Calculated properties

## Zr3Mn2Ag [P4/mmm]
r2SCAN meta-GGA results
energy above hull: 91 meV/atom
cohesive energy: 4.44 eV/atom
states at Fermi level: 0.73 per eV per atom
unenhanced Sommerfeld coefficient: 10.26 mJ/(mol K²)
density: 7.04 g/cm³

## Ca3CuIrO6 [#15]
r2SCAN meta-GGA results
vibrational entropy (50 K): 13 J/(mol K)
vibrational entropy (100 K): 56 J/(mol K)
vibrational entropy (200 K): 154 J/(mol K)
vibrational entropy (298 K): 235 J/(mol K)
vibrational entropy (600 K): 406 J/(mol K)
vibrational entropy (1000 K): 541 J/(mol K)

## Mg2Au2Ga3 [#12]
r2SCAN meta-GGA results
energy above hull: 67 meV/atom
cohesive energy: 3.00 eV/atom
states at Fermi level: 0.26 per eV per atom
unenhanced Sommerfeld coefficient: 4.34 mJ/(mol K²)
density: 8.48 g/cm³
formation energy with spin-orbit coupling: -0.333 eV/atom

## Sc6Co2Zn [Immm]
r2SCAN meta-GGA results
energy above hull: 39 meV/atom
cohesive energy: 4.10 eV/atom
states at Fermi level: 1.05 per eV per atom
unenhanced Sommerfeld coefficient: 22.41 mJ/(mol K²)
density: 4.32 g/cm³

## W2IrRh [#25]
PBEsol+DMFT results
electronic heat capacity coefficient γ: 6.364 mJ/(mol K²)

## TiCo2Se3 [#11]
PBEsol+DMFT results
electronic heat capacity coefficient γ: 60.96 mJ/(mol K²)

## Ti3Ir4Al [#51]
r2SCAN meta-GGA results
energy above hull: 69 meV/atom
cohesive energy: 6.72 eV/atom
states at Fermi level: 0.73 per eV per atom
unenhanced Sommerfeld coefficient: 13.84 mJ/(mol K²)
density: 13.34 g/cm³
formation energy with spin-orbit coupling: -0.937 eV/atom

## lithium dihydrogen phosphite (LiH2PO3) [#33]
r2SCAN meta-GGA results
vibrational entropy (50 K): 8.4 J/(mol K)
vibrational entropy (100 K): 26.6 J/(mol K)
vibrational entropy (200 K): 62.3 J/(mol K)
vibrational entropy (298 K): 94.5 J/(mol K)
vibrational entropy (600 K): 171.5 J/(mol K)
vibrational entropy (1000 K): 243.6 J/(mol K)

## Pd4AgAu [#13]
r2SCAN meta-GGA results
energy above hull: 43 meV/atom
cohesive energy: 3.81 eV/atom
states at Fermi level: 1.22 per eV per atom
unenhanced Sommerfeld coefficient: 17.22 mJ/(mol K²)
density: 12.82 g/cm³
formation energy with spin-orbit coupling: -0.032 eV/atom

## Ti3Pt2Au [P4/mmm], on the lattice of Sc3Pt2Au
PBEsol+DMFT results
electronic heat capacity coefficient γ: 35.082 mJ/(mol K²)

## Y3Ni2Rh7 [#166]
r2SCAN meta-GGA results
energy above hull: 1 meV/atom
cohesive energy: 5.56 eV/atom
states at Fermi level: 0.75 per eV per atom
unenhanced Sommerfeld coefficient: 21.2 mJ/(mol K²)
density: 9.28 g/cm³

## Hf3Cu8 [Pnma]
r2SCAN meta-GGA results
energy above hull: 1 meV/atom
cohesive energy: 4.74 eV/atom
states at Fermi level: 0.57 per eV per atom
unenhanced Sommerfeld coefficient: 14.6 mJ/(mol K²)
density: 11.22 g/cm³
formation energy with spin-orbit coupling: -0.174 eV/atom

## Ti7Ga2O6 [#12]
PBEsol+DMFT results
electronic heat capacity coefficient γ: 22.68 mJ/(mol K²)

## CuRh2Se4 [#12]
r2SCAN meta-GGA results
energy above hull: 83 meV/atom
cohesive energy: 3.95 eV/atom
states at Fermi level: 0.50 per eV per atom
unenhanced Sommerfeld coefficient: 8.19 mJ/(mol K²)
density: 7.43 g/cm³
observed: CuRh2Se4 (Fd-3m): Sommerfeld coefficient = 21.07 mJ/(mol K²) (at up to 6 K, from the heat capacity, on a polycrystal)

## Cu2GaF6 [#58]
r2SCAN meta-GGA results
isochoric heat capacity (50 K): 45.0 J/(mol K)
isochoric heat capacity (100 K): 102.6 J/(mol K)
isochoric heat capacity (200 K): 168.3 J/(mol K)
isochoric heat capacity (298 K): 194.4 J/(mol K)
isochoric heat capacity (600 K): 216.0 J/(mol K)
isochoric heat capacity (1000 K): 221.4 J/(mol K)

## Ca2PtSi3 [#191]
r2SCAN meta-GGA results
energy above hull: 0.0 meV/atom
cohesive energy: 4.82 eV/atom
states at Fermi level: 0.25 per eV per atom
unenhanced Sommerfeld coefficient: 3.60 mJ/(mol K²)
density: 4.83 g/cm³
formation energy with spin-orbit coupling: -0.841 eV/atom

## AgAuF6 [#149]
r2SCAN meta-GGA results
vibrational entropy (50 K): 34.4 J/(mol K)
vibrational entropy (100 K): 84.8 J/(mol K)
vibrational entropy (200 K): 171.2 J/(mol K)
vibrational entropy (298 K): 235.2 J/(mol K)
vibrational entropy (600 K): 363.2 J/(mol K)
vibrational entropy (1000 K): 462.4 J/(mol K)

## BaGa2Si2 [#62]
r2SCAN meta-GGA results
energy above hull: 7 meV/atom
cohesive energy: 3.79 eV/atom
states at Fermi level: 0.11 per eV per atom
unenhanced Sommerfeld coefficient: 1.35 mJ/(mol K²)
density: 4.84 g/cm³

## potassium hexaiodotechnetate (K2TcI6) [#14]
r2SCAN+rVV10 results
vibrational entropy (50 K): 110.7 J/(mol K)
vibrational entropy (100 K): 227.7 J/(mol K)
vibrational entropy (200 K): 369.9 J/(mol K)
vibrational entropy (298 K): 457.2 J/(mol K)
vibrational entropy (600 K): 612.9 J/(mol K)
vibrational entropy (1000 K): 727.2 J/(mol K)

## Sc3Si [#86]
r2SCAN meta-GGA results
energy above hull: 36 meV/atom
cohesive energy: 4.69 eV/atom
states at Fermi level: 0.94 per eV per atom
unenhanced Sommerfeld coefficient: 8.88 mJ/(mol K²)
density: 3.14 g/cm³

## Zr2CdN [P63/mmc]
r2SCAN, harmonic, at constant volume results
harmonic heat capacity at 298 K by r2SCAN: 87.6 J/(mol K)

## Ba2Au3InSn4 [#115]
r2SCAN meta-GGA results
energy above hull: 3 meV/atom
cohesive energy: 3.59 eV/atom
states at Fermi level: 0.35 per eV per atom
unenhanced Sommerfeld coefficient: 8.2 mJ/(mol K²)
density: 8.93 g/cm³
formation energy with spin-orbit coupling: -0.623 eV/atom

## C8H12S2 [#64]
r2SCAN+rVV10 results
isochoric heat capacity (50 K): 44 J/(mol K)
isochoric heat capacity (100 K): 84 J/(mol K)
isochoric heat capacity (200 K): 139 J/(mol K)
isochoric heat capacity (298 K): 191 J/(mol K)
isochoric heat capacity (600 K): 323 J/(mol K)
isochoric heat capacity (1000 K): 414 J/(mol K)

## Hf2FeCu [#225], (110) surface plane, film 4.5 angstroms in thickness
PBEsol+DMFT results
electronic heat capacity coefficient γ: 9.752 mJ/(mol K²)

## Hf2Ru6B [#225]
r2SCAN meta-GGA results
energy above hull: 87 meV/atom
cohesive energy: 6.71 eV/atom
states at Fermi level: 1.08 per eV per atom
unenhanced Sommerfeld coefficient: 22.86 mJ/(mol K²)
density: 12.64 g/cm³
formation energy with spin-orbit coupling: -0.417 eV/atom

## MgZrRuRh [F-43m]
r2SCAN meta-GGA results
energy above hull: 50 meV/atom
cohesive energy: 5.38 eV/atom
states at Fermi level: 0.59 per eV per atom
unenhanced Sommerfeld coefficient: 5.56 mJ/(mol K²)
density: 8.26 g/cm³

## MnCoPt3 [#63]
r2SCAN meta-GGA results
energy above hull: 32 meV/atom
cohesive energy: 5.39 eV/atom
states at Fermi level: 0.54 per eV per atom
unenhanced Sommerfeld coefficient: 6.30 mJ/(mol K²)
density: 16.22 g/cm³
formation energy with spin-orbit coupling: -0.372 eV/atom

## Y3Co2Sn7 [#65]
r2SCAN meta-GGA results
energy above hull: 66 meV/atom
cohesive energy: 4.13 eV/atom
states at Fermi level: 0.54 per eV per atom
unenhanced Sommerfeld coefficient: 15.2 mJ/(mol K²)
density: 7.33 g/cm³
formation energy with spin-orbit coupling: -0.415 eV/atom

## Cr2Fe21B6 [#225]
r2SCAN meta-GGA results
energy above hull: 39 meV/atom
cohesive energy: 5.02 eV/atom
states at Fermi level: 0.55 per eV per atom
unenhanced Sommerfeld coefficient: 37.4 mJ/(mol K²)
density: 7.34 g/cm³

## Ca4P2Te [#227]
r2SCAN+rVV10 results
isochoric heat capacity (50 K): 49.0 J/(mol K)
isochoric heat capacity (100 K): 105.7 J/(mol K)
isochoric heat capacity (200 K): 150.5 J/(mol K)
isochoric heat capacity (298 K): 163.1 J/(mol K)
isochoric heat capacity (600 K): 171.5 J/(mol K)
isochoric heat capacity (1000 K): 173.6 J/(mol K)

## indium orthoarsenate (InAsO4) [#65]
DFT (PBEsol) results
lowest optical phonon at the zone centre (negative if imaginary): 57.28 cm⁻¹
mean linear thermal expansion coefficient at 300 K: 5.473 10⁻⁶/K
mean Grüneisen parameter at 300 K: 1.042
heat capacity at constant pressure at 300 K: 112.44 J/(mol K)
entropy at 298.15 K: 112.92 J/(mol K)
observed: InAsO4 (phase not stated): heat capacity = 119.32 J/(mol K) (298 K)

## Ba2SrO3 [#71]
r2SCAN meta-GGA results
isochoric heat capacity (50 K): 44.4 J/(mol K)
isochoric heat capacity (100 K): 91.8 J/(mol K)
isochoric heat capacity (200 K): 127.8 J/(mol K)
isochoric heat capacity (298 K): 138.6 J/(mol K)
isochoric heat capacity (600 K): 147.0 J/(mol K)
isochoric heat capacity (1000 K): 148.8 J/(mol K)